Calculated properties

Measurements on InP (F-43m) find a thermal conductivity of 0.68 W/(cm K) (300 K, n-type). PET-MAD-S 1.6 (machine-learned potential) gives ZB indium(III) phosphide an average lattice thermal conductivity at 300 K of 71.32 W/(m·K) and an isotopically pure lattice thermal conductivity κ_pure at 300 K, averaged over x, y and z of 72.01 W/(m·K). PET-OMat-S (machine-learned potential) predicts that 2H-LiNbS2 in P63/mmc (at 12 GPa) has an average lattice thermal conductivity at 300 K of 20.24 W/(m·K), a 300 K lattice thermal conductivity (LTC) transverse to the c axis of 23.79 W/(m·K), a c-axis phonon thermal conductivity κ_ph at T = 300 K of 13.13 W/(m·K) and an isotopically pure lattice thermal conductivity κ_pure at 300 K, averaged over x, y and z of 20.74 W/(m·K). In experiments on C (diamond, Fd-3m) at ambient pressure, the thermal conductivity is 2000 W/(m K). PET-OMAD-S (machine-learned potential) predicts that C in Fd-3m (at 15 GPa) has an average lattice thermal conductivity at 300 K of 2294 W/(m·K) and an isotopically pure lattice thermal conductivity κ_pure at 300 K, averaged over x, y and z of 3001 W/(m·K). As measured, FeSi (P213) at ambient pressure has a thermal conductivity of 10 W/(m K) (298 K). PET-OMAD-S (machine-learned potential) gives ε-iron monosilicide in No. 198 (pressure: 4.5 GPa) an average lattice thermal conductivity at 300 K of 17.57 W/(m·K) and an isotopically pure lattice thermal conductivity κ_pure at 300 K, averaged over x, y and z of 17.82 W/(m·K). PET-OMAD-S (machine-learned potential) predicts that half-Heusler yttrium platinum antimonide has an average lattice thermal conductivity at 300 K of 6.399 W/(m·K) and an isotopically pure lattice thermal conductivity κ_pure at 300 K, averaged over x, y and z of 6.426 W/(m·K). Experiment gives unstrained ScNiSb (F-43m) a thermal conductivity of 8.1 W/(m K) (295 K, measured total). PET-OMat-S+D3(BJ) (machine-learned potential) gives half-Heusler ScNiSb in F-43m (+1.2% uniaxial strain along [001]) an average lattice thermal conductivity at 300 K of 14.87 W/(m·K), a 300 K lattice thermal conductivity (LTC) transverse to the c axis of 15.25 W/(m·K), a c-axis phonon thermal conductivity κ_ph at T = 300 K of 14.12 W/(m·K) and an isotopically pure lattice thermal conductivity κ_pure at 300 K, averaged over x, y and z of 15.38 W/(m·K). PET-OMAD-S (machine-learned potential) gives InGa2AlAs4 in No. 115 an average lattice thermal conductivity at 300 K of 14.21 W/(m·K), a 300 K lattice thermal conductivity (LTC) transverse to the c axis of 16.18 W/(m·K), a c-axis phonon thermal conductivity κ_ph at T = 300 K of 10.28 W/(m·K) and an isotopically pure lattice thermal conductivity κ_pure at 300 K, averaged over x, y and z of 14.31 W/(m·K). PET-OMAD-S (machine-learned potential) predicts that CaAl2Si2-type BaMg2As2 in P-3m1 has an average lattice thermal conductivity at 300 K of 4.671 W/(m·K), a 300 K lattice thermal conductivity (LTC) transverse to the c axis of 4.887 W/(m·K), a c-axis phonon thermal conductivity κ_ph at T = 300 K of 4.241 W/(m·K) and an isotopically pure lattice thermal conductivity κ_pure at 300 K, averaged over x, y and z of 4.719 W/(m·K). PET-OMat-S (machine-learned potential) predicts that potassium lanthanum sulfide in No. 166 has an average lattice thermal conductivity at 300 K of 3.053 W/(m·K), a 300 K lattice thermal conductivity (LTC) transverse to the c axis of 3.774 W/(m·K), a c-axis phonon thermal conductivity κ_ph at T = 300 K of 1.610 W/(m·K) and an isotopically pure lattice thermal conductivity κ_pure at 300 K, averaged over x, y and z of 3.066 W/(m·K). PET-OMat-S+D3(BJ) (machine-learned potential) predicts that ScAuGe in No. 216 has an average lattice thermal conductivity at 300 K of 12.98 W/(m·K) and an isotopically pure lattice thermal conductivity κ_pure at 300 K, averaged over x, y and z of 13.07 W/(m·K). In experiments on Mg2SiO4 (forsterite, Pnma), the thermal conductivity is 3 W/(m K) (ceramic, approximate typical value). PET-MAD-S 1.6 (machine-learned potential) predicts that γ-dimagnesium silicate has an average lattice thermal conductivity at 300 K of 29.76 W/(m·K) and an isotopically pure lattice thermal conductivity κ_pure at 300 K, averaged over x, y and z of 30.68 W/(m·K). In the lab, BN (P63/mmc) shows a thermal conductivity of 3.3 W/(m K) (along c, 295 K, thermoreflectance). In the lab, BN (h-BN, P63/mmc) shows a thermal conductivity of 602 W/(m K) (in the basal plane, 298 K, trilayer, uncertainty 247). In the lab, BN (phase not stated) shows a thermal conductivity of 60 W/(m K) (ceramic, 298 to 373 K). PET-OMat-S (machine-learned potential) gives w-boron nitride in No. 186 an average lattice thermal conductivity at 300 K of 631.1 W/(m·K), a 300 K lattice thermal conductivity (LTC) transverse to the c axis of 651.6 W/(m·K), a c-axis phonon thermal conductivity κ_ph at T = 300 K of 590.2 W/(m·K) and an isotopically pure lattice thermal conductivity κ_pure at 300 K, averaged over x, y and z of 1179 W/(m·K). DFT-PBEsol gives Be2TeSe in P-4m2 an average lattice thermal conductivity at 300 K of 54.57 W/(m·K), a 300 K lattice thermal conductivity (LTC) transverse to the c axis of 59.52 W/(m·K), a c-axis phonon thermal conductivity κ_ph at T = 300 K of 44.68 W/(m·K) and an isotopically pure lattice thermal conductivity κ_pure at 300 K, averaged over x, y and z of 86.80 W/(m·K). PET-MAD-S 1.6 (machine-learned potential) gives MgZn2O3 in I-4m2 (-1% biaxial strain in the (100) plane) an average lattice thermal conductivity at 300 K of 36.76 W/(m·K), a 300 K lattice thermal conductivity (LTC) transverse to the c axis of 41.18 W/(m·K) and an isotopically pure lattice thermal conductivity κ_pure at 300 K, averaged over x, y and z of 39.92 W/(m·K). When ZnS (cubic, F-43m) is measured, the thermal conductivity is 27 W/(m K) (single crystal, undoped). When unstrained ZnS (F-43m) is measured, the thermal conductivity is 27 W/(m K) (300 K). PET-OMat-S (machine-learned potential) gives zinc-blende ZnS in F-43m (-3% uniaxial strain along [001]) an average lattice thermal conductivity at 300 K of 35.41 W/(m·K), a 300 K lattice thermal conductivity (LTC) transverse to the c axis of 35.02 W/(m·K), a c-axis phonon thermal conductivity κ_ph at T = 300 K of 36.18 W/(m·K) and an isotopically pure lattice thermal conductivity κ_pure at 300 K, averaged over x, y and z of 39.87 W/(m·K). PET-OMAD-S (machine-learned potential) gives AlInP2 in P-4m2 an average lattice thermal conductivity at 300 K of 32.44 W/(m·K), a 300 K lattice thermal conductivity (LTC) transverse to the c axis of 36.51 W/(m·K), a c-axis phonon thermal conductivity κ_ph at T = 300 K of 24.30 W/(m·K) and an isotopically pure lattice thermal conductivity κ_pure at 300 K, averaged over x, y and z of 32.52 W/(m·K). In the lab, TlBiS2 (R-3m) shows a thermal conductivity of 0.875 W/(m K) (300 K). PET-MAD-S 1.6 (machine-learned potential) gives thallium bismuth disulfide in No. 166 an average lattice thermal conductivity at 300 K of 1.035 W/(m·K), a 300 K lattice thermal conductivity (LTC) transverse to the c axis of 1.133 W/(m·K), a c-axis phonon thermal conductivity κ_ph at T = 300 K of 0.838 W/(m·K) and an isotopically pure lattice thermal conductivity κ_pure at 300 K, averaged over x, y and z of 1.035 W/(m·K). When unstrained CaF2 (Fm-3m) is measured, the thermal conductivity is 9.7 W/(m K). When unstrained CaF2 (fluorite, Fm-3m) is measured, the thermal conductivity is 9.71 W/(m K). PET-MAD-S 1.6 (machine-learned potential) gives cubic calcium difluoride (uniaxially strained by +1% along [001]) an average lattice thermal conductivity at 300 K of 8.356 W/(m·K), a 300 K lattice thermal conductivity (LTC) transverse to the c axis of 8.137 W/(m·K), a c-axis phonon thermal conductivity κ_ph at T = 300 K of 8.794 W/(m·K) and an isotopically pure lattice thermal conductivity κ_pure at 300 K, averaged over x, y and z of 8.392 W/(m·K). Measurements on unstrained SiO2 (P3121) find a thermal conductivity of 10.4 W/(m K) (single crystal, along c, 300 K, TPRC recommended value from compiled measurements). Measurements on unstrained SiO2 (quartz, P3121) find a thermal conductivity of 7.1 W/(m K) (approximate value for rock-forming mineral). Measurements on unstrained SiO2 (α-quartz, P3121) find a thermal conductivity of 7.5 W/(m K) (in the basal plane, 250 K). PET-MAD-S 1.6 (machine-learned potential) predicts that quartz (silicon dioxide) in No. 152 (uniaxially strained by +3.6% along [0001]) has an average lattice thermal conductivity at 300 K of 5.497 W/(m·K), a 300 K lattice thermal conductivity (LTC) transverse to the c axis of 4.273 W/(m·K), a c-axis phonon thermal conductivity κ_ph at T = 300 K of 7.945 W/(m·K) and an isotopically pure lattice thermal conductivity κ_pure at 300 K, averaged over x, y and z of 5.509 W/(m·K). PET-MAD-S 1.6 (machine-learned potential) predicts that ScAgO2 in No. 194 has an average lattice thermal conductivity at 300 K of 20.61 W/(m·K), a 300 K lattice thermal conductivity (LTC) transverse to the c axis of 20.10 W/(m·K), a c-axis phonon thermal conductivity κ_ph at T = 300 K of 21.62 W/(m·K) and an isotopically pure lattice thermal conductivity κ_pure at 300 K, averaged over x, y and z of 20.71 W/(m·K). DFT-PBEsol gives Be4TeS3 in No. 215 an average lattice thermal conductivity at 300 K of 47.76 W/(m·K) and an isotopically pure lattice thermal conductivity κ_pure at 300 K, averaged over x, y and z of 54.79 W/(m·K). As measured, unstrained FeSe2 (Pnnm) has a thermal conductivity of 7.96 W/(m K) (polycrystal, 99.7% dense, 300 K, less the electrons' part, laser flash). PET-OMat-S (machine-learned potential) gives marcasite-type iron diselenide (uniaxially strained by -1% along [001]) an average lattice thermal conductivity at 300 K of 27.36 W/(m·K) and an isotopically pure lattice thermal conductivity κ_pure at 300 K, averaged over x, y and z of 32.90 W/(m·K). Experimentally, GaN (P63mc) has a thermal conductivity of 210 W/(m K) (300 K). DFT-PBEsol predicts that zinc-blende gallium(III) nitride has an average lattice thermal conductivity at 300 K of 206.0 W/(m·K) and an isotopically pure lattice thermal conductivity κ_pure at 300 K, averaged over x, y and z of 287.3 W/(m·K). DFT-PBEsol predicts that rock-salt SrSe in Fm-3m has an average lattice thermal conductivity at 300 K of 15.22 W/(m·K) and an isotopically pure lattice thermal conductivity κ_pure at 300 K, averaged over x, y and z of 16.20 W/(m·K). PET-OMat-S (machine-learned potential) predicts that Li2ZrN2 in P-3m1 (+2% uniaxial strain along [11-20]) has an average lattice thermal conductivity at 300 K of 8.278 W/(m·K), a 300 K lattice thermal conductivity (LTC) transverse to the c axis of 9.906 W/(m·K), a c-axis phonon thermal conductivity κ_ph at T = 300 K of 5.021 W/(m·K) and an isotopically pure lattice thermal conductivity κ_pure at 300 K, averaged over x, y and z of 8.440 W/(m·K). PET-OMAD-S (machine-learned potential) predicts that antifluorite Li2S in Fm-3m (at 6 GPa) has an average lattice thermal conductivity at 300 K of 25.93 W/(m·K) and an isotopically pure lattice thermal conductivity κ_pure at 300 K, averaged over x, y and z of 27.39 W/(m·K). DFT-PBEsol predicts that alpha-lithia (+1% isotropic strain within the (001) plane) (remark: doubtful) has an average lattice thermal conductivity at 300 K of 16.77 W/(m·K), a 300 K lattice thermal conductivity (LTC) transverse to the c axis of 16.91 W/(m·K), a c-axis phonon thermal conductivity κ_ph at T = 300 K of 16.50 W/(m·K) and an isotopically pure lattice thermal conductivity κ_pure at 300 K, averaged over x, y and z of 17.20 W/(m·K). PET-OMat-S+D3(BJ) (machine-learned potential) predicts that Rb2PtS2 in No. 71 has an average lattice thermal conductivity at 300 K of 3.351 W/(m·K) and an isotopically pure lattice thermal conductivity κ_pure at 300 K, averaged over x, y and z of 3.374 W/(m·K). PET-OMat-S (machine-learned potential) gives Li4SeS in No. 166 ((1+1) SL) an average lattice thermal conductivity at 300 K of 6.428 W/(m·K), a 300 K lattice thermal conductivity (LTC) transverse to the c axis of 6.994 W/(m·K), a c-axis phonon thermal conductivity κ_ph at T = 300 K of 5.297 W/(m·K) and an isotopically pure lattice thermal conductivity κ_pure at 300 K, averaged over x, y and z of 6.728 W/(m·K). PET-MAD-S 1.6 (machine-learned potential) gives Cd2ZnS2Se in I-4m2 an average lattice thermal conductivity at 300 K of 5.812 W/(m·K), a 300 K lattice thermal conductivity (LTC) transverse to the c axis of 6.400 W/(m·K) and an isotopically pure lattice thermal conductivity κ_pure at 300 K, averaged over x, y and z of 5.955 W/(m·K). PET-MAD-S 1.6 (machine-learned potential) gives MgBe2N2 in No. 164 an average lattice thermal conductivity at 300 K of 37.31 W/(m·K), a 300 K lattice thermal conductivity (LTC) transverse to the c axis of 42.38 W/(m·K), a c-axis phonon thermal conductivity κ_ph at T = 300 K of 27.16 W/(m·K) and an isotopically pure lattice thermal conductivity κ_pure at 300 K, averaged over x, y and z of 39.18 W/(m·K). PET-OMAD-S+D3(BJ) (machine-learned potential) predicts that B3 beryllium telluride (pressure: 1.5 GPa) has an average lattice thermal conductivity at 300 K of 104.7 W/(m·K) and an isotopically pure lattice thermal conductivity κ_pure at 300 K, averaged over x, y and z of 175.4 W/(m·K).